When unstrained Mg2Si (Fm-3m) is measured, the band gap is 0.77 eV (extrapolated to 0 K). Within HSEsol, cubic dimagnesium silicide in Fm-3m (uniaxial [111] strain of +3%, laterally clamped) is found to have a calculated bandgap of 0.45 eV. Within GGA-PBE, the 1T-rhodium ditelluride(10-10) surface (slab thickness = 10.2 Å) is found to have an E_vac − EF of 4.65 eV. Experiment gives MgZnO2 (alloy, P63mc) a band gap of 4.5 eV (film). orthorhombic MgZnO2 in Pna21 was studied in HSE, where its calculated min. direct gap equals 3.89 eV. SnIn2 in Fm-3m was studied in GGA-PBE, where its calculated bandgap equals 0.00 eV. In the lab, CsI (Pm-3m) shows a band gap of 6.2 eV. Within HSE06@PBE, cubic caesium iodide in Fm-3m is found to have a calculated direct gap Eg,dir of 4.932 eV. As measured, Nb (Im-3m) at ambient pressure has a volume of 18.07 Å³/atom (diffraction). Within vdW-DF-cx, bcc columbium (external pressure of 2 GPa) is found to have an average volume per atom of 17.5 Å^3/atom. Within r2SCAN+rVV10, cubic cobaltosic oxide in Fd-3m is found to have a conduction band edge spin splitting of 0.00 eV. monoclinic Zn3PIBr2 in Pm was studied in HSE, where its calculated min. direct gap equals 2.83 eV. Within HSE, tetragonal NaBaN in P4/nmm is found to have a calculated bandgap of 0.55 eV. tetragonal iron dibromide in P42/mnm was studied in GGA-PBE (remark: not the ground state), where its min. optical phonon freq. at Γ (imag. as negative) equals 21.39 1/cm. Within r²SCAN, orthorhombic Zr3Si in Pnma is found to have a crystallographic density Dx of 5.99 g/cc, an E_hull (compound itself excluded from the hull) of 69 meV atom⁻¹, an atomisation energy per atom of 5.99 eV per atom and a density of states at the Fermi energy of 0.83 per eV per atom. FeAl in Pm-3m was studied in GGA-PBEsol, where its net magnetization equals 0.36 Bohr magnetons per atom. monoclinic lithium tetrathiophosphate in Cm was studied in r²SCAN, where its heat of formation equals -1.05 eV per atom. Measurements on Ba (Im-3m) find a volume of 62.50 Å³/atom (5 K, diffraction). Within GGA-PBEsol, cubic elemental barium in Fm-3m is found to have an average volume per atom of 58.2 Å^3/atom. In the lab, SiC (6H, P63mc) shows a density of 3.211 g/cm³ (293 K). In the lab, SiC (phase not stated) shows a cohesive energy of 283 kcal/mol (heat of vaporization). 8H-carborundum was studied in GGA-PBE, where its crystallographic density Dx equals 3.17 g/cc, its E_hull (compound itself excluded from the hull) equals 2 meV atom⁻¹ and its atomisation energy per atom equals 6.41 eV per atom. Within the learned potential PET-MAD, at its own relaxed structure and not DFT's, trigonal Ta2BTe2 in P-3m1 is found to have an average atomic volume at the MLIP-relaxed geometry of 20.47 Å^3/atom, a formation energy (MLIP relaxation, no DFT) of -0.582 eV per atom and a ΔE_hull from MLFF-only structural relaxation of 33 meV atom⁻¹. Within r²SCAN, orthorhombic NaMnGeF7 in Pnn2 is found to have a heat of formation of -2.82 eV per atom. Eu3(PO4)2 in R-3m was studied in r²SCAN, where its crystallographic density Dx equals 6.47 g/cc, its E_hull (compound itself excluded from the hull) equals 20 meV atom⁻¹ and its atomisation energy per atom equals 5.86 eV per atom. tetragonal AgF4 in I4/mmm was studied in GGA-PBE, where its crystallographic density Dx equals 3.90 g/cc, its E_hull (compound itself excluded from the hull) equals 41 meV atom⁻¹, its atomisation energy per atom equals 2.21 eV per atom and its density of states at the Fermi energy equals 0.65 per eV per atom. Mg2TiSiO6 in R3 was studied in GGA-PBEsol, where its average volume per atom equals 9.5 Å^3/atom. Within r²SCAN, tetragonal LiTlCl2 in I4/mcm is found to have a crystallographic density Dx of 4.86 g/cc, an E_hull (compound itself excluded from the hull) of 30 meV atom⁻¹ and an atomisation energy per atom of 3.16 eV per atom. Within GGA-PBEsol, KYO2 in R-3m is found to have a Debye temperature from elastic constants of 471.7 K. When BaFeO2.5 (monoclinic vacancy-ordered perovskite, P21/c) is measured, the ordered moment is 3.8 μB (for Fe, 300 K, neutron powder diffraction). Within r²SCAN, Ba2Fe2O5 in R-3m is found to have a largest atomic magnetic moment of 3.39 μ_B, a saturation magnetization of 0.00 T and an energy of the lowest non-ferromagnetic order relative to the ferromagnetic state of -366 meV per magnetic atom. Within r2SCAN+rVV10, orthorhombic SrSn2Cl6 in P212121 is found to have a net magnetization of 0.00 Bohr magnetons per atom. In experiments on LaH2 (Fm-3m), the resistivity is 30 μΩ cm (295 K). Within GGA-PBEsol, fluorite-type lanthanum dihydride in Fm-3m is found to have an electron-phonon resistivity at 300 K of 16.3 μΩ cm. Ga4As3Sb in P3m1 was studied in PET-OMAD-S (machine-learned potential), where its bulk elastic modulus equals 58 GPa. Within PBE+D4, cubic magnesium monoxide in Fm-3m (under +3% shear between [001] and [110]) is found to have a CBM effective mass of 0.35 m0. Experiment gives KF (Fm-3m) a highest zone-centre phonon of 185.8 cm⁻¹. Within GGA-PBEsol, B1 potassium fluoride (remark: without LO-TO splitting) is found to have a top zone-centre optical mode of 184 1/cm. Within r2SCAN+rVV10, AgCuO2 in C2/m is found to have a crystallographic density Dx of 7.28 g/cc, an E_hull (compound itself excluded from the hull) of 32 meV atom⁻¹, an atomisation energy per atom of 3.77 eV per atom and a density of states at the Fermi energy of 0.15 per eV per atom. Measurements on Sr (fcc, Fm-3m) find a Poisson's ratio of 0.28 (polycrystal, derived from measured elastic moduli). Within GGA-PBEsol, cubic strontium in Im-3m is found to have a stiffness matrix element C44 of 15.20 GPa and a Poisson's ratio (Voigt–Reuss–Hill average) of 0.261. Within r²SCAN, trigonal InGa2N3 in P3m1 is found to have a calculated bandgap of 0.80 eV. Within r2SCAN+rVV10, monoclinic Eu2SiSe4 in P21 is found to have a crystallographic density Dx of 5.77 g/cc, an E_hull (compound itself excluded from the hull) of -9 meV atom⁻¹ and an atomisation energy per atom of 4.49 eV per atom.